Simulation summary

1. orthorhombic ZnSiO3 [Amm2]: SevenNet-0 (machine-learned potential) cell volume per atom 13.4 Å^3/atom [expt.: ZnSiO3 (C2/c): volume 11.05 Å³/atom (diffraction)]
2. orthorhombic SiGe2 [Imm2]: GFN1-xTB (tight binding) cell volume per atom 23.5 Å^3/atom
3. tetragonal SrAu4Sb4 [I4/m]: r²SCAN cell volume per atom 27.8 Å^3/atom
4. rhombohedral InAl4N2P3 [R3m]: optPBE-vdW cell volume per atom 17.7 Å^3/atom
5. Mg2MoSe3 [P-1]: r2SCAN+rVV10 cell volume per atom 20.8 Å^3/atom
6. cubic RbBaP [F-43m]: AFQMC cell volume per atom 38.4 Å^3/atom
7. orthorhombic Cu3Al [Pnma]: r²SCAN cell volume per atom 12.2 Å^3/atom
8. tetragonal Ba3Bi2O6 [I4/mmm]: r2SCAN+rVV10 cell volume per atom 19.0 Å^3/atom
9. trigonal CoCrWO6 [P312]: r²SCAN cell volume per atom 9.6 Å^3/atom
10. trigonal HfSeTe [P3m1], at p = 6 GPa: HSE06+D3(BJ) cell volume per atom 23.1 Å^3/atom
11. rhombohedral BiCu2Sn4 [R-3m]: PBEsol cell volume per atom 23.5 Å^3/atom
12. rhombohedral Bi3Se4 [R-3m]: r2SCAN+D4 cell volume per atom 29.4 Å^3/atom [expt.: volume 29.67 Å³/atom (diffraction)]
13. triclinic CaMg(HAsO4)2·2H2O [P-1]: r2SCAN+rVV10 cell volume per atom 10.4 Å^3/atom
14. LaLuCN2O2 [P3m1]: PBEsol cell volume per atom 14.6 Å^3/atom
15. BaSm2Ti4O12 [Pm]: LDA cell volume per atom 11.7 Å^3/atom
16. Y2FeZnC [P4/mmm], +1.2% uniaxial strain along [110]: HSE12s cell volume per atom 17.8 Å^3/atom
17. tetragonal Mg3GaN3 [P4/mmm]: HISS cell volume per atom 11.9 Å^3/atom
18. hexagonal Mg6Se5S [P-62m]: PBEsol cell volume per atom 19.8 Å^3/atom
19. tetragonal Sr2CuFeO6 [P4/mmm]: r2SCAN+U cell volume per atom 11.3 Å^3/atom
20. monoclinic BiNF3 [C2/c]: r2SCAN+rVV10 cell volume per atom 15.9 Å^3/atom
21. CdAsP [C2], at 0.5 GPa: PET-OMAD-S (machine-learned potential) cell volume per atom 20.3 Å^3/atom
22. ZnAl2Se4 [P-42m]: r²SCAN cell volume per atom 25.3 Å^3/atom [expt.: ZnAl2Se4 (I-4): volume 23.58 Å³/atom (diffraction)]
23. rhombohedral Rb3CuS2 [R-3c]: r2SCAN+rVV10 cell volume per atom 33.5 Å^3/atom
24. tetragonal Ti2RhGe2 [P4/mbm]: r²SCAN cell volume per atom 15.5 Å^3/atom